FeAl2O4 in Fd-3m was studied in r²SCAN+U, where its effective isotropic shear modulus μ equals 85.9 GPa, its Young's modulus of a randomly oriented polycrystal equals 226 GPa and its isotropic Poisson's ratio equals 0.317. Experiment gives FeAl2O4 (Fd-3m) a shear modulus of 84 GPa (hercynite spinel) and a Poisson's ratio of 0.324 (spinel, 298 K, Hill average from single-crystal constants, ultrasonic pulse).
Within HSE, the Sr₃CaCu₄O₈(010) surface in Pmmm (Cu₄O₄-terminated, with Sr₃CaO₄ beneath, from the bulk band edges) is found to have an E_vac − E_CBM of 4.08 eV.
quadruple perovskite CaCu₃Mn₄O₁₂ was studied in r²SCAN, where its net spin moment equals 0.45 μ_B/atom.
Within HSE, Sr₂BiBr₂ in I4/mmm is found to have a lowest q = 0 optical phonon frequency ν_opt (minus sign if imaginary) of 19.42 cm^-1.
Within sX-LDA, Be₂Hg₂Se₃Te in R3m is found to have a calculated electronic band gap of 0.00 eV.
Within r²SCAN+rVV10, the Cd₂Sn₂SbAs₃(100) surface in C2 is found to have a surface energy σ of 0.67 J/m².
Within HSE, the complex formed by a boron-on-silicon substitution and antisite carbon on the silicon sublattice in 4H-SiC is found to have a (+/0) charge transition level above the VBM of 0.35 eV, a (+/0) charge transition level below the CBM of 2.79 eV, a (0/-) charge transition level above the VBM of 0.84 eV and a (0/-) charge transition level below the CBM of 2.30 eV.
Within r²SCAN, Pd₃Pt₂Sn₂ in C2/m is found to have a N(EF) including spin-orbit coupling of 0.37 per eV per atom.
Sr₆ON₂F₃ in C2/m was studied in r²SCAN, where its single-crystal elastic constant C46 equals -12.3 GPa.
CaYAl₃O₇ in Cmm2 was studied in r²SCAN (remark: has imaginary modes), where its ε_inf equals 3.07, its ε_ionic equals 8.65, its optical index n equals 1.75, its birefringence Δn equals 0.029, its optical reflectivity at photon energies below Eg equals 0.075 and its electronic polarizability volume equals 14.5 Å³ per formula unit.
the Zr₄Sb₂AsP(11-20) surface in P-3m1 (9.6 Å film) was studied in HSE (remark: doubtful: it includes the strain energy of another functional's geometry), where its surface energy σ equals 1.58 J/m².
Sr4Pd in I4/mmm was studied in r²SCAN+rVV10, where its R(450 nm) equals 50 %, its R(550 nm) equals 68 %, its R(633 nm) equals 68 % and its R(650 nm) equals 67 %.
PtGeSe in Pca2₁ was studied in r²SCAN, where its number of 4p electrons per selenium atom in filled states equals 4.4 and its band center ε_4p − E_VBM of occupied Se states equals -3.54 eV.
cerussite (PbCO₃) was studied in PBE0, where its formation enthalpy equals -1.41 eV per atom. In the lab, it shows a formation enthalpy of -699.2 kJ/mol, or -1.449 eV/atom (cerussite, 298.15 K).
NiCuAl in Imma (at 3 GPa) was studied in r²SCAN, where its average DOS within approximately ±0.2 eV of the Fermi level equals 0.475 states/eV per atom.
SrHBr₂ in Pm was studied in GGA-PBEsol, where its bulk modulus B0 equals 23 GPa.
VPd4Al in P4/mmm was studied in r²SCAN, where its bulk modulus B0 equals 169 GPa.
Within r²SCAN+rVV10, Ra₂MgCl₆ in P2₁/c is found to have a F_vib including zero-point energy at 50 K of 26 meV per atom, a F_vib including zero-point energy at 100 K of 20 meV per atom, a F_vib including zero-point energy at 200 K of -4 meV per atom, a F_vib including zero-point energy at 298 K of -40 meV per atom, a F_vib including zero-point energy at 600 K of -191 meV per atom and a F_vib including zero-point energy at 1000 K of -452 meV per atom.
PtSn in Pm-3m was studied in AM05, where its volume equals 18.6 A^3/atom. Experimentally, PtSn (P63/mmc) has a volume of 19.78 Å³/atom (diffraction).
V₂MoO₈ in C2/m was studied in r²SCAN, where its formation enthalpy equals -2.25 eV per atom.
BiIn₂S₄ in P4/nnc (at 300 K) was studied in r²SCAN+rVV10, where its percentage ratio of third-order to harmonic forces under classical thermal sampling equals 19, its percentage contribution of four-phonon processes to the scattering of heat-carrying phonons equals 13 and its percentage contribution of tunneling to thermal conductivity equals 8.
Within r²SCAN, Nb2IrAu in P4/mmm is found to have a formation enthalpy of -0.40 eV per atom.
CdAsP in C2 was studied in r²SCAN (remark: doubtful), where its hole effective mass mh* harmonically averaged over directions equals 0.691 m_0.
Within r²SCAN, Mg2RhZn3 in R-3m is found to have a Drude plasma energy ħΩ_p of 5.09 eV, a Fermi velocity vF (rms) of 6.57 ×10⁵ m/s, a product of resistivity and mean free path of 13.0 ×10⁻¹⁶ Ω m², a minimum plasma energy ħω_p of 5.04 eV, a largest intraband plasma frequency of 5.17 eV and a ρλ product along the best axis of 12.2 ×10⁻¹⁶ Ω m².
Within r²SCAN, CuAuAl in C2/m is found to have a lightness (L*) of 86, an a* of 2, a yellowness (b*) of 12 and a C*ab of 12.
P63/mmc Ti2AlC(0001) on Fm-3m TaN(100) was studied in r²SCAN+rVV10, where its separation work equals 3.96 J/m², its shortest interatomic distance across the interface equals 2.08 Å and its work function of Ti₂AlC minus that of TaN equals 1.72 eV.
Within r²SCAN, Ca₂Mg(PO₄)₂·2H₂O in P-1 is found to have a volume of 9.7 A^3/atom. In experiments on it, the volume is 9.77 Å³/atom (diffraction).
K₃Sr₂AmO₆ in C2/m was studied in r²SCAN, where its average Bader volume of K equals 19.7 Å3, its average Bader volume of Sr equals 17.2 Å3, its average Bader volume of Am equals 15.0 Å3 and its average Bader volume of O equals 16.7 Å3.
Rb₂CdF₂Br₂ in I4/mmm (on the lattice of Rb2CdF2Cl2) was studied in GGA-PBEsol, where its calculated electronic band gap equals 3.29 eV.
Nd₃Ti₃O₈Se₂ in P2₁/m was studied in HSE (remark: 4f moments left out), where its magnitude of the largest Ti magnetic moment within atomic spheres equals 0.64 μ_B.
Y₂SnAt₂ in R-3m was studied in r²SCAN+rVV10, where its ΔE_hull equals 0.0 meV per atom, its crystallographic density Dx equals 6.52 g cm⁻³, its formation energy per atom including spin-orbit coupling equals -1.088 eV per atom and its N(EF) including spin-orbit coupling equals 0.09 per eV per atom.
Within r²SCAN, AgCu₂ in Cmcm is found to have a longest Cu bond length in the first coordination shell of 3.125 Å.